Simulation summary

compound & symmetry & experiment & theory & result \\
\hline
CdCl2-type cobalt(II) chloride & R-3m & ordered moment 3.1 μB (rhombohedral, for Co, neutron diffraction) & vdW-DF-cx & μ_spin(Co) 2.47 μ_B \\
Co2FeSi & Fm-3m & ordered moment 1.2 μB (L2_1 full Heusler, for Co, 300 K, XMCD at L2), ordered moment 2.6 μB (L2_1 full Heusler, for Fe, 300 K, XMCD at L2) & LAK & μ_spin(Co) 1.61 μ_B; μ_spin(Fe) 3.20 μ_B \\